Computed values

BiAuIn$_4$Se$_8$ (R3m, no. 160) by r²SCAN shifted to the HSE06 gap + spin-orbit coupling → calculated absorption edge offset above E$_g$ 0.24 eV, lowest photon energy with direct absorption coefficient α$_{dir}$ ≥ 10 μm⁻¹ 1.79 eV, α$_{dir}$(589 nm) 21 per μm, maximum theoretical PV efficiency for a 0.5-micrometer-thick absorber (direct absorption only) 3.1 %
Ca$_2$Ti$_3$O$_8$ (C2/m, no. 12), point defect V$_{Ti}$, Wyck. 4h, x/a = 0, y/b = 0.27, z/c = 0.5 by r²SCAN with HSE06 band edges → number of unpaired spins in charge state +4 2, number of unpaired spins in charge state +3 1, number of unpaired spins in charge state +2 0.00, number of unpaired spins in charge state -1 1, number of unpaired spins in charge state -2 0.00, number of unpaired spins in charge state -4 0.00
Li2In2GeSe6 (Cc), on the r2SCAN+rVV10 structure by B3LYP → calculated direct band gap 2.52 eV [measured: band gap 2.3 eV (powder)]
KBaBO$_3$ (C2/m, no. 12) by r²SCAN+rVV10 → shear modulus of elasticity 27 GPa, Young's modulus (Y) 71 GPa
La$_2$RhSi$_2$ (C2/m, no. 12) by r2SCAN meta-GGA → free-carrier plasma frequency 2.58 eV, Fermi velocity v$_F$ (rms) 2.65 ×10⁵ m/s, ρ$_{0λ}$ product 22.6 ×10⁻¹⁶ Ω m², lowest plasma frequency ω$_p$ 1.98 eV, maximum plasma frequency 2.87 eV, product of bulk resistivity and mean free path (ρ$_{0λ}$) along the optimal axis 17.7 ×10⁻¹⁶ Ω m²
KPu$_4$Cl$_{12}$ (Im-3, no. 204) by r²SCAN+U → average atomic basin volume of potassium from Bader analysis 22.8 Å^3, average atomic basin volume of plutonium from Bader analysis 21.6 Å^3, average atomic basin volume of chlorine from Bader analysis 34.7 Å^3
Sr$_2$BiFeO$_6$ (I4/m, no. 87) by r²SCAN+U → calculated direct band gap 1.11 eV, calculated band-gap energy (incl. SOC) 1.09 eV
Sr$_2$PdAuAl$_4$ (Amm2, no. 38) by r2SCAN meta-GGA → resistivity × MFP, worst axis 20.6 ×10⁻¹⁶ Ω m²
Rb2MnHf2Se6 (C2/m) by r²SCAN+rVV10 shifted to the HSE06 gap → n(589 nm, E ⊥ ab) 2.45, refractive index for 589 nm light polarised at an angle of 3° to the a-axis 3.00, real part of the refractive index at 589 nm with the electric field 3° off the b axis 3.02
Li$_2$Lu$_2$Pd$_2$SnSi (R3m, no. 160) by r2SCAN meta-GGA → harmonic mean of the directional hole effective masses 0.212 mₑ, polycrystalline shear modulus in the Voigt-Reuss-Hill approximation 48.56 GPa, Young's modulus (Voigt–Reuss–Hill average) 125.4 GPa, elastic stiffness c11 179.2 GPa, elastic stiffness c12 68.93 GPa
Ca$_2$GaGeN (P2$_1$/m, no. 11) by r2SCAN meta-GGA → calculated VBM–CBM gap 0.11 eV
Y3Ni4Ge4 (Immm) by HSE06 hybrid DFT → DOS within ~0.4 eV of E$_F$ 0.356 states/eV per atom
C13H12Br2N2Zn (P-1) by r²SCAN+rVV10 → main component V$_{zz}$ of the EFG tensor at Zn 4.86 ×10²¹ V/m², η$_Q$(Zn) 0.35, magnitude of the Zn quadrupole coupling constant 14.3 MHz, position of the highest-frequency peak in the zinc NQR spectrum 4.20 MHz
tin diselenide (SnSe$_2$), point defect P$_{Se}$ in a sheet, substituted fraction x = 1/24 by r2SCAN meta-GGA → unit-cell parameter a 3.822 Å, geometric thickness (center to center of the outermost atoms) 3.247 Å, average of the 3 shortest interatomic distances from the doping site 2.598 Å, relative change in area per atom -0.679 %
CaLa$_2$Bi$_2$ (P4/mbm, no. 127) by r²SCAN+rVV10 → elastic stiffness C11 85.6 GPa, elastic stiffness C12 25.4 GPa, elastic stiffness C13 33.6 GPa, elastic stiffness C33 96.4 GPa, elastic stiffness C44 36.0 GPa, elastic stiffness C66 33.7 GPa
La$_2$YCo$_9$ (R-3m, no. 166) by HSE06 hybrid DFT → calculated VBM–CBM gap 0.00 eV
LaTh$_3$Co$_8$ (P-4m2, no. 115) by r2SCAN meta-GGA → max. atomic moment 1.51 μB, magnetic polarization J 0.45 T, unsigned degree of spin polarisation at E$_F$ 27 %, energy of the lowest non-ferromagnetic order relative to the ferromagnetic state 46 meV per magnetic atom
Y$_3$SnAs$_4$ (Pm-3m, no. 221) by HSE06 hybrid DFT (remark: doubtful: it includes the strain energy of another functional's geometry) → ΔE$_{mix}$ vs. Fm-3m SnAs and Fm-3m YAs 65.37 meV/atom
spinel Sn3N4 (Fd-3m), N vacancy by r²SCAN with HSE06 band edges → zero-phonon energy for electron capture at a centre of charge +2 0.89 eV, mean phonon energy ħω for electron capture at q = +2 41 meV, classical ΔE$_b$ for nonradiative electron capture at charge +2 0.11 eV
Rb2Li2NpSe4 (C2/m) by r²SCAN+rVV10 → spacing between the uppermost valence band and the next one of like spin 0.05 eV
AgCrF$_6$ (P-1, no. 2) by r2SCAN meta-GGA → net magnetic moment μ 0.12 Bohr magnetons per atom
In$_2$Se$_2$S (C2/m, no. 12), point defect S$_{In}$, Wyckoff position 4i (0.12, 0, 0.44), at the chemical potential limit that most favours the defect by r²SCAN+rVV10 with HSE06 band edges (remark: The perfect crystal gains by a distortion that a defect or a carrier set off in another calculation, so it is probably unstable at 0 K, and these numbers are for the undistorted form) → formation energy (E$_F$ = E$_g$/2) 1.39 eV
C2/c Y2SiO5(11-1) on R-3c Al2O3(0001) by r²SCAN+rVV10 with HSE06 band edges → VBO (Y$_2$SiO$_5$ relative to Al$_2$O$_3$) 0.02 eV, CBO (Y$_2$SiO$_5$ relative to Al$_2$O$_3$) -1.62 eV
Ti$_5$WZn$_2$ (I4/mmm, no. 139) by PET-OMat-S (machine-learned potential) → incompressibility 116 GPa